{"formula": "intermetallic Ba2Ir2In3", "sg": "C2/m, no. 12", "xc": "r2SCAN meta-GGA", "interband ε2 (0.5 eV)": 51, "interband ε2 (0.75 eV)": 46, "interband ε2 (1 eV)": 36, "interband ε2 (1.25 eV)": 24, "interband ε2 (1.5 eV)": 16, "interband ε2 (2 eV)": 13}
{"formula": "vacancy-ordered double perovskite cesium hexachloroplatinate", "sg": "Fm-3m, no. 225", "case": "4 GPa", "xc": "TPSS", "volume [Å³ per atom]": 25.9, "measured": "Cs2PtCl6 (Fm-3m) at ambient pressure: volume = 29.35 Å³/atom (diffraction)"}
{"formula": "praseodymium silver silicide (PrAg2Si2)", "sg": "I4/mmm, no. 139", "xc": "r2SCAN meta-GGA", "states at the Fermi level [per eV per atom]": 0.22}
{"formula": "yttrium silver tin selenide (YAg2SnSe4)", "sg": "P2/m, no. 10", "xc": "r2SCAN meta-GGA", "wavelength (dip in reflectance) [nm]": 570, "reflectance (dip in reflectance) [%]": 26}
{"formula": "Bi2OF4", "sg": "C2/c", "xc": "r²SCAN+rVV10", "isochoric specific heat at 298 K [J/(g K)]": 0.303}
{"formula": "Be2Si2C3", "sg": "I-4m2, no. 119", "xc": "r2SCAN meta-GGA", "electronic permittivity by r2SCAN": 6.84}
{"formula": "beryllium manganese gallium selenide (BeMnGa4Se8)", "sg": "P-4, no. 81", "xc": "r2SCAN meta-GGA", "field gradient Vzz (Be) [×10²¹ V/m²]": 0.068, "field gradient's asymmetry (Be)": 0.00, "quadrupole coupling size (Be) [MHz]": 0.087, "highest NQR line (Be) [MHz]": 0.043, "field gradient Vzz (Mn) [×10²¹ V/m²]": -0.176, "field gradient's asymmetry (Mn)": 0.05}
{"formula": "lead bismuth selenide (Pb7Bi4Se13)", "sg": "C2/m, no. 12", "xc": "r²SCAN+D3", "energy of formation [eV per atom]": -0.57}
{"formula": "potassium trifluorostannate(II) (KSnF3)", "sg": "P-1, no. 2", "xc": "r2SCAN meta-GGA", "calculated least direct gap [eV]": 3.82, "calculated band gap with spin-orbit coupling [eV]": 3.72}
{"formula": "lanthanum iron rhodium germanide (La2Fe3RhGe4)", "sg": "P-4m2, no. 115", "xc": "r2SCAN meta-GGA", "density [g/cm³]": 7.53, "energy above competing phases [meV/atom]": 57, "cohesive energy [eV/atom]": 4.84, "states at Fermi level [per eV per atom]": 0.43}
{"formula": "intermetallic Ti5VPd4", "sg": "P4/mmm, no. 123", "xc": "r2SCAN meta-GGA", "wavelength (dip in reflectance) [nm]": 450, "reflectance (dip in reflectance) [%]": 46}
{"formula": "calcium manganese nitride (Ca2MnN3)", "sg": "Cmce, no. 64", "xc": "HSE06 hybrid DFT", "calculated band gap [eV]": 1.76}
{"formula": "wurtzite aluminum nitride", "case": "substitutional boron on the aluminum site complexed with hydrogen at an interstitial site (B_Al–H_i)", "xc": "HSE06 hybrid DFT", "binding energy (positive if they attract) (Fermi level at the valence band's top) [eV]": 0.98, "binding energy (positive if they attract) (Fermi level at mid-gap) [eV]": 1.52, "binding energy (positive if they attract) (Fermi level at the conduction band's bottom) [eV]": 0.12, "binding energy (positive if they attract) (between neutral defects) [eV]": 1.24}
{"formula": "platinum scandium tantalum oxide (PtScTaO6)", "sg": "P42nm, no. 102", "xc": "r2SCAN meta-GGA", "bulk modulus [GPa]": 228}
{"formula": "gallium(III) sulfide (Ga2S3)", "sg": "R-3m, no. 166", "case": "free carriers (electrons)", "xc": "HSE06+SOC", "highest power factor over relaxation time (300 K) [×10¹⁰ W/(m K² s)]": 7.7, "highest power factor over relaxation time (600 K) [×10¹⁰ W/(m K² s)]": 22, "highest power factor over relaxation time (900 K) [×10¹⁰ W/(m K² s)]": 42}
{"formula": "Hf4CN(110) surface", "sg": "I41md, no. 109", "case": "d_slab = 5.3 Å", "xc": "HSE06 hybrid DFT", "density of states within about 0.2 eV of the Fermi level [states/eV per atom]": 0.545}
{"formula": "indium gallium phosphide (In2Ga5P7)", "sg": "I-4m2, no. 119", "xc": "HSE03+SOC", "calculated band gap [eV]": 1.87}
{"formula": "rubidium mercury uranium selenide (Rb2HgU3Se8)", "sg": "P1, no. 1", "xc": "r²SCAN+rVV10", "energy above hull [meV/atom]": 116, "cohesive energy [eV/atom]": 4.26, "density [g/cm³]": 5.89, "formation energy with spin-orbit coupling [eV/atom]": -1.270}
{"formula": "cesium sodium lithium arsenide (CsNaLiAs)", "sg": "P21/m, no. 11", "xc": "r²SCAN+rVV10 shifted to the HSE06 gap", "refractive index at long wavelengths": 2.49, "electronic permittivity": 6.22, "refractive index at 589 nm": 2.99, "birefringence at long wavelengths": 0.160, "birefringence at 589 nm": 0.504, "onset of direct absorption at 1 per μm [eV]": 1.49}
{"formula": "yttrium bismuth oxide (Y2Bi2O7)", "sg": "P21, no. 4", "xc": "r2SCAN meta-GGA", "bulk modulus [GPa]": 108}
{"formula": "LaAg2Bi2", "sg": "Cmcm", "xc": "r²SCAN+rVV10", "plasma frequency [eV]": 4.30, "rms Fermi velocity [×10⁵ m/s]": 8.55, "resistivity times mean free path [×10⁻¹⁶ Ω m²]": 24.6, "lowest plasma frequency [eV]": 1.89, "highest plasma frequency [eV]": 5.35, "resistivity times mean free path along best axis [×10⁻¹⁶ Ω m²]": 16.5}
{"formula": "calcium nickel zinc phosphide (Ca2NiZn2P3)", "sg": "P63/mmc, no. 194", "xc": "r2SCAN meta-GGA", "remark": "the magnetic order is undecided", "net moment [μB per atom]": 0.04}
{"formula": "C9H5N3", "sg": "P21/c, no. 14", "case": "substitutional sulfur on the nitrogen site (S_N), Wyckoff position 4e at (0.38, 0.67, 0.72), chemical potentials fixed by the host's decomposition products", "xc": "r²SCAN+rVV10 with HSE06 band edges", "formation energy with Fermi level in mid gap [eV]": 1.20}
{"formula": "HfCuZn11", "sg": "C2/m", "xc": "r2SCAN meta-GGA", "field gradient Vzz (Hf) [×10²¹ V/m²]": -2.90, "field gradient's asymmetry (Hf)": 0.33, "quadrupole coupling size (Hf) [MHz]": 236, "highest NQR line (Hf) [MHz]": 50.0, "field gradient Vzz (Cu) [×10²¹ V/m²]": -1.02, "field gradient's asymmetry (Cu)": 0.46}
{"formula": "CaSc2Au4Al", "sg": "R-3m", "xc": "r2SCAN meta-GGA", "remark": "metallic, and in good metals electrons carry most of the heat", "bulk over shear modulus": 2.43, "longitudinal sound speed [km/s]": 3.35, "transverse sound speed [km/s]": 1.73, "mean sound speed [km/s]": 1.93, "Debye temperature [K]": 213, "minimum lattice thermal conductivity [W/(m K)]": 0.52}
{"formula": "BaNi4O8", "sg": "R-3m", "xc": "DFT-LDA", "energy of formation [eV per atom]": -1.55}
{"formula": "yttrium molybdenum silicide (Y2Mo3Si4)", "sg": "P21/c, no. 14", "case": "3d core orbital of yttrium, reference: yttrium, in space group 194", "xc": "r2SCAN meta-GGA", "binding energy from the Fermi level [eV]": 155.31, "binding energy shift [eV]": -0.49, "initial state part of the shift [eV]": -0.98, "screening part of the shift [eV]": 0.48}
{"formula": "Hg2LiIO6", "sg": "R-3, no. 148", "xc": "r2SCAN meta-GGA", "electrons per atom (filled shells, Hg 5d)": 9.9, "band centre from the valence band top (filled shells, Hg 5d) [eV]": -4.81, "electrons per atom (filled shells, I 5p)": 1.4, "band centre from the valence band top (filled shells, I 5p) [eV]": -6.34, "electrons per atom (filled shells, O 2p)": 5.0, "band centre from the valence band top (filled shells, O 2p) [eV]": -2.62}
{"formula": "intermetallic SrAgZn", "sg": "C2/m, no. 12", "xc": "r2SCAN meta-GGA", "field gradient Vzz (Zn) [×10²¹ V/m²]": 2.28, "field gradient's asymmetry (Zn)": 0.07, "quadrupole coupling size (Zn) [MHz]": 6.71, "highest NQR line (Zn) [MHz]": 2.01}
{"formula": "intermetallic La11Ag9Au4", "sg": "Cmmm, no. 65", "xc": "r2SCAN meta-GGA", "mean Bader basin volume (La) [Å³]": 24.1, "mean Bader basin volume (Ag) [Å³]": 29.5, "mean Bader basin volume (Au) [Å³]": 28.2}
{"formula": "intermetallic Y2Pt2In(100) surface", "sg": "P4/mbm, no. 127", "case": "In-terminated, with Pt beneath", "xc": "r2SCAN meta-GGA", "work function [eV]": 4.12}
{"formula": "thallium scandium selenide (TlScSe2)", "sg": "R-3m, no. 166", "xc": "HSE06 with spin-orbit coupling where it matters, averaged at 300 K, over all directions", "mean hole mass in HSE06 [mₑ]": 0.24}